First-principles data

Crystal  Symmetry  System  Method  Remark  Result  experiment
CSi  R-3, no. 148  -  PBE  -  density ρ 2.78 g/cm^3; ΔE vs. competing phases 281 meV atom⁻¹; cohesive energy 6.13 eV atom⁻¹  CSi (4H, P63mc): density 3.208 g/cm³ (288 K); CSi (β (cubic), F-43m): cohesive energy 6.34 eV per atom
InZr2F9  P321  -  PBE  -  theoretical minimum direct energy gap 4.13 eV  -
Cl6Hg3Se2Zr  P21/c, no. 14  -  r²SCAN+rVV10 with independent particles and HSE06's gap, at 589 nm  -  double refraction at 589 nm (if that is longer than the direct-gap wavelength) 0.129; sub-direct-gap refractive index n(589 nm) 2.30  -
AsAuCa  P63/mmc, no. 194  -  r2SCAN  -  formation energy per atom -0.99 eV atom⁻¹  -
MnSe  R-3m, no. 166  chlorine substituting for selenium, 1 out of 14  rSCAN  doubtful: it includes the strain energy of another functional's geometry  substitution energy E_sub 0.71 eV  -
L-FOSb  Pnma, no. 62  -  rev-vdW-DF2  -  formation energy per atom -1.86 eV atom⁻¹  -
orthorhombic perovskite O3SrTc  Pnma, no. 62  -  r²SCAN with spin-orbit coupling  -  canting angle 0.94 deg; weak moment m_WFM per magnetic atom 0.040 μ_B  -
CoF3Na  Pnma, no. 62  -  r²SCAN+U fit to orders, Monte Carlo  -  Néel point from a spin-model fit to magnetic orders 82 K  Néel temperature 74 K